At the the Wannier-Mott model (on r2SCAN's masses and permittivity) level, the thallium lanthanum selenide TlLaSe2 (R-3m) (remark: by the Wannier-Mott model) shows a calculated binding energy of the exciton that the optical gap counts of 0.05 eV.

According to r2SCAN meta-GGA, the sodium strontium iridium oxide Na2Sr2Ir2O9 (P321) has a volume of 12.6 Å³ per atom.

At the PET-OMAD-S (machine-learned potential) level, the lithium beryllium antimonide LiBeSb (P4/nmm) shows a bulk modulus of 43 GPa.

At the r2SCAN meta-GGA level, the hafnium platinum germanide HfPtGe (Pnma) shows a density of 14.71 g/cm³, an energy above competing phases of 108 meV/atom, a cohesive energy of 6.27 eV/atom and a states at Fermi level of 0.051 per eV per atom.

According to PET-OMAD-S (machine-learned potential), the strontium lead selenide Sr3PbSe4 (Pm-3m) has a transverse speed of sound in a polycrystal of 2.137 km/s and an elastic Debye temperature of 228.9 K.

According to DFT (PBEsol), Ta2CSe (Imm2) has a lowest optical phonon at the zone centre (negative if imaginary) of 106.8 cm⁻¹.

At the WC level, Hg3SeTe2 (C222) shows a formation energy of -0.18 eV per atom.

According to HSE06@PBE, the (11-20) Cs4CdAsP surface (R3m) (thickness t = 6.2 Å) has a surface electron affinity of 1.13 eV.

At the r2SCAN meta-GGA level, the indium iridium sulfide InIrS3 (P2_1/c) shows a shear modulus of 51 GPa and a Young's modulus of 134 GPa.

According to DFT-LDA, intermetallic Ti2RuAl (P4/mmm) (remark: without LO-TO splitting) has a highest zone-center phonon frequency of 323 cm⁻¹.

At the a constant relaxation time in r2SCAN level, K3Cu3P2 (R-3m) (temperature: 600, doping: 19) shows a Seebeck coefficient with 10¹⁹ electrons per cm³ at 600 K from the bands alone of -426 μV/K and a Seebeck coefficient with 10¹⁹ holes per cm³ at 600 K from the bands alone of 515 μV/K.

At the HSE06 hybrid DFT level, the nickel cobalt oxide NiCoO3 (R3) shows a volume of 8.7 Å³ per atom.

At the PET-OMat-S (machine-learned potential) level, intermetallic TiAgCu2 (I-4m2) shows a formation energy of 0.05 eV per atom.

At the r2SCAN meta-GGA level, the palladium cadmium hydride Pd2CdH2 (I4/mmm) shows a net magnetic moment of 0.00 μB per atom.

According to DFT (PBE), NaZnF3 (Pm-3m) has a lowest optical phonon at the zone centre (negative if imaginary) of -86.38 cm⁻¹, a mean electronic relative permittivity of 2.250, a long-wavelength refractive index (mean over directions) of 1.500 and a birefringence (extraordinary less ordinary index) of 0.000. Experimentally, NaZnF3 (Pnma) has a refractive index of 1.44 (powder, at 589 nm, grain immersion in white light).

According to DFT (PBEsol), A15 Ti3Hg (Pm-3n) has a density of 8.511 g/cm³, a mean distance to the nearest neighbour of 2.636 Å, a lattice constant a of 5.121 Å and a mean distance from the Hg site to its 12 nearest neighbours of 2.863 Å. In experiments on it, a = 5.189 Å (A15, gamma phase, listed for 540-760 C).

According to r2SCAN meta-GGA, KGe3TaO9 (P-6c2) has a net magnetic moment of 0.00 μB per atom.

According to r2SCAN meta-GGA, the yttrium cobalt osmium boride YCo3OsB4 (Pc) has a volume of 10.8 Å³ per atom.

At the r2SCAN+U level, the rubidium nickel gold fluoride Rb3Ni2AuF9 (P4/mmm) shows a largest atomic moment of 1.73 μB, a magnetisation of 0.00 T and a lead of parallel spins over the best other order of -63 meV per magnetic atom.

According to PBEsol, harmonic, RbAc2CuTeSe3 (Cmcm) has a top of the phonon spectrum by PBEsol of 185 cm⁻¹, a most imaginary phonon (negative, or 0 if there is none) by PBEsol of 0 cm⁻¹, a lowest optical phonon at Γ (negative if imaginary) by PBEsol of 10 cm⁻¹, a mean frequency of Cu's vibrations by PBEsol of 101 cm⁻¹ and a mean force constant of Cu by PBEsol of 43 N/m.

According to PBEsol, quasi-harmonic to first order, the scandium nickel silicide Sc6Ni16Si7 (Fm-3m) has a mean linear thermal expansion at 300 K by PBEsol of 10.5 10⁻⁶/K, a mean linear thermal expansion from 300 to 1000 K by PBEsol of 11.5 10⁻⁶/K, a mean Grüneisen parameter at 300 K by PBEsol of 1.78 and a thermal pressure coefficient at 300 K by PBEsol of 5.39 MPa/K.

According to DFT (PBE), EuMg (Cmcm) has a volume of 32.3 Å³ per atom.

According to r2SCAN meta-GGA, intermetallic Pt2Cu (P-3m1) has a formation energy of -0.12 eV per atom.

According to self-consistent phonons (a learned potential corrected by r2SCAN, on DFT's structure as the potential relaxed it when warm), CsTi2O3F3 (F-43m) (temperature: 300) has a lowest static frequency in the superlattice at 300 K by SCPH in a potential corrected to r2SCAN of 38 cm⁻¹, a static frequency of the softest mode that doubles the cell at 300 K by SCPH in a potential corrected to r2SCAN of 38 cm⁻¹, a static frequency of the lowest optical mode at Γ at 300 K by SCPH in a potential corrected to r2SCAN of 52 cm⁻¹, a static frequency of the lowest optical mode at Γ, if it's polar, at 300 K by SCPH in a potential corrected to r2SCAN of 52 cm⁻¹, an anharmonicity σ at 300 K by SCPH in a potential corrected to r2SCAN of 0.23 and a volume at 300 K by SCPH in a potential corrected to r2SCAN of 15.34 Å³ per atom.